Compound & Space group & System & Method & Remark & Result & observed \\
\hline
cubic barium platinum indium oxide Ba2PtInO6 & Fm-3m, #225 & oxygen-site phosphorus (P_O), 1 in 24 & r²SCAN+D3(BJ)-ATM & - & average DOS within approximately ±0.4 eV of the Fermi level 0.500 states/eV per atom & - \\
hexagonal ordered Hf0.5Zr0.5B2 & P6/mmm, #191 & 1 + 1 superlattice & DFT-LDA & - & average DOS within approximately ±0.4 eV of the Fermi level 0.102 states/eV per atom; VRH shear modulus G 261.6 GPa; VRH-averaged elastic modulus E 594.2 GPa; C11 631.4 GPa; C12 65.11 GPa; C13 139.3 GPa & Hf0.5Zr0.5B2 (alloy, P6/mmm): Young's modulus = 528.2 GPa (98% dense, micro-indentation) \\
orthorhombic Ag5In2Sn intermetallic & Pmmm, #47 & neutral vacancy on the silver sublattice (V_Ag) (site 2 of 4), 32-atom cell & HSE06 hybrid DFT & doubtful: the k-mesh, or the interpolation on it, may be too coarse & average DOS within approximately ±0.4 eV of the Fermi level 0.289 states/eV per atom & - \\
monoclinic strontium zinc indium silicide SrZn2InSi & C2, #5 & - & r2SCAN meta-GGA & - & average DOS within approximately ±0.4 eV of the Fermi level 0.218 states/eV per atom; ω_max(Γ) of the simulation cell 316.9 1/cm & - \\
tetragonal potassium titanium hydride K2TiH5 & P4/mmm, #123 & - & mBEEF & - & average DOS within approximately ±0.4 eV of the Fermi level 0.345 states/eV per atom; maximum atom-resolved spin moment 0.779 μB & - \\
Sn2SiGe3 & Pmm2 & - & r2SCAN meta-GGA & - & average DOS within approximately ±0.4 eV of the Fermi level 0.067 states/eV per atom & - \\
Ga3AlPBi3 & Pmm2 & - & r²SCAN+rVV10 & - & average DOS within approximately ±0.4 eV of the Fermi level 0.052 states/eV per atom & - \\
Nb3Au & Pm-3n & - & SCAN & - & average DOS within approximately ±0.4 eV of the Fermi level 1.137 states/eV per atom & - \\
monoclinic Ga4In2N4SbP & Cm, #8 & - & HSE06 hybrid DFT & - & average DOS within approximately ±0.4 eV of the Fermi level 0.165 states/eV per atom; ω_max(Γ) of the simulation cell 685.2 1/cm & - \\
hexagonal niobium molybdenum boride NbMoB4 & P6/mmm, #191 & 2 + 2 superlattice & DFT (PBEsol) & - & average DOS within approximately ±0.4 eV of the Fermi level 0.418 states/eV per atom & - \\
monoclinic silver copper tin telluride AgCuSnTe3 & P21/m, #11 & +1.6% uniaxial strain along [100] & HSE06 hybrid DFT & - & average DOS within approximately ±0.4 eV of the Fermi level 0.378 states/eV per atom & - \\
orthorhombic lanthanum yttrium gold silicide LaYAuSi3 & Fmmm, #69 & lanthanum-site calcium (Ca_La), 1 in 4 & DFT (PBEsol) & - & average DOS within approximately ±0.4 eV of the Fermi level 0.354 states/eV per atom & - \\